Calculated properties

formula  symmetry  case  method  remark  result  measured
ordered K0.25Na0.75Cl  Pm-3m, no. 221  -  r2SCAN0  -  calculated energy band gap 7.37 eV  -
K2W2O7  I4/mmm, no. 139  -  r2SCAN  -  average volume per atom 14.3 Å3/atom  K2W2O7 (P21/c): volume 14.36 Å³/atom (diffraction)
ordered Ga0.5Al0.5P  P3m1, no. 156  under 8 GPa  PBEsol  -  lowest optical phonon frequency at Γ (imaginary shown as negative) 72.29 cm^-1; average lattice thermal conductivity at 300 K 48.52 W m-1 K-1; κL (⊥ c, 300 K) 52.51 W m-1 K-1; lattice thermal conductivity parallel to c (300 K) 40.53 W m-1 K-1; mean κ_lat of the monoisotopic crystal at T = 300 K 49.91 W m-1 K-1  -
Mg2Ni3O5  C2/m  -  r2SCAN  -  bulk modulus 195 GPa  -
SrGaSiH  P3m1, no. 156  -1% biaxial strain parallel to (0001)  PBE+D3(BJ)  -  calculated min. direct gap 1.327 eV  -
Ti2CuAl  I4/mmm, no. 139  -  r2SCAN+SOC  -  DOS within ~0.2 eV of EF 1.090 states/eV per atom; mean magnitude of the group velocity on the Fermi surface 3.222 10⁵ m/s  -
MnSbF8  C2, no. 5  double counting: following, kelvin: 600  PBEsol+DMFT at 600 K  -  magnetic-ion contribution to the states at the poorer edge of the DMFT gap (0 if there is no gap or a wide band sets it) 50 %  -
Be3LaYAs4  P-6m2  -  PBEsol  -  average volume per atom 22.4 Å3/atom  -
ThCr2B6  Immm, no. 71  -  r2SCAN  -  average volume per atom 9.4 Å3/atom  volume 9.67 Å³/atom (diffraction)
diamond cubic Sn  -  -  PBEsol  -  bulk modulus 42 GPa  bulk modulus 42.6 GPa (α (diamond cubic))
Mg6SnSi2  Immm  no spin  r2SCAN  -  enthalpy of formation -0.21 eV/atom  -
Tl7V2O2Br8  Immm, no. 71  -  r2SCAN+U+rVV10  -  crystal density 7.41 g/cm³; formation energy ΔEcp relative to the most competing phases 62 meV per atom; DOS at EF 0.06 per eV per atom  -
MnCl2  I-42d, no. 122  double counting: following, kelvin: 600  PBEsol+DMFT at 600 K, paramagnetic  -  paramagnetic DFT+DMFT gap 5.1 eV; maximum persistent local magnetic moment along one axis in the paramagnetic state (DMFT) 4.9 μ_B; maximum DMFT instantaneous local moment √⟨m_z²⟩ 4.87 μ_B  -
β-quartz SiO2  -  -1.5% axial strain in the [1-100] direction  PBE  -  electron effective mass m* 0.65 m_0  SiO2 (amorphous): electron mass 0.5 m_e (film, tunnelling effective mass, thermally grown thin oxide, Fowler-Nordheim tunnelling)
ScAlGaN3  C2/c, no. 15  (010) surface plane, 13.9 Å thick film  PBE  -  E_vac − E_CBM 2.74 eV  -
YSCl  R-3m, no. 166  -  r2SCAN  -  crystal density 3.62 g/cm³; formation energy ΔEcp relative to the most competing phases 112 meV per atom; cohesion energy 5.20 eV/atom  -
Li4MnCrO6  C2, no. 5  -  r2SCAN+U  the magnetic order is undecided  total magnetic moment per atom 0.00 μB per atom  -
CaLaV2O6  Imm2, no. 44  -  r2SCAN  -  crystal density 5.53 g/cm³; formation energy ΔEcp relative to the most competing phases 9 meV per atom; cohesion energy 6.40 eV/atom; DOS at EF 0.25 per eV per atom  -
cubic Cs2AgBiCl6  -  under 2 GPa  HSE06@PBE  -  calculated min. direct gap 3.851 eV  -
RbCu2Br3  Cmcm, no. 63  -  r2SCAN  -  crystal density 4.40 g/cm³; cohesion energy 3.00 eV/atom  -
BeWN2  P63mc  -  r2SCAN  -  ion-clamped dielectric constant (r²SCAN) 10.28  -
Al22Ga8In6N36:C  -  -  VASP (PBE+U)  -  energy of the defect level above the VB edge 1.254 eV; log₁₀ Cp -11.1 cm³/s; DLTS peak temperature Tm 699 K; radiative capture coefficient for electrons 0.241 10⁻¹³ cm³/s  -
nitratine (NaNO3)  R-3c  at 5 GPa  r2SCAN  -  ΔV/V0 -10.45 %  -
Ti3CN2  P-3m1, no. 164  ε_biax = +1.5% in the (11-20) plane, all other strains zero  GFN1-xTB (tight binding)  -  energy difference ΔE with respect to the unstrained lattice 7.999 meV per atom; direction-averaged in-plane stress σip (positive for tension) 7.984 GPa  -
LiVPO4  Pnma, no. 62  -  r2SCAN+U  -  calculated smallest direct gap 3.26 eV  -
FeAu3  P4/mmm, no. 123  -  r2SCAN  -  enthalpy of formation 0.12 eV/atom  -
B2S3  P2_1/c, no. 14  -  HSE06  -  calculated energy band gap 2.87 eV  B2S3 (phase not stated): band gap 3.7 eV
Mn2BiSb  P-6m2, no. 187  transition: Curie  PBE disordered spins, mean field  -  mean-field Curie temperature from disordered local moments 912 K  -
NbNS  P21/m  -  r2SCAN+rVV10  -  average volume per atom 17.3 Å3/atom  -
marcasite-type RuAs2  -  +1% biaxial strain parallel to (001)  PBE0@PBE  -  calculated energy band gap 1.57 eV  unstrained RuAs2 (Pnnm): band gap 0.69 eV (powder, temperature-dependent resistivity)
ThSbTe  P4/nmm  -  r2SCAN+D4  -  total magnetic moment per atom 0.00 μB per atom  -
BiAuBr6  C2/c, no. 15  -  r2SCAN+D4  -  total magnetic moment per atom 0.00 μB per atom  -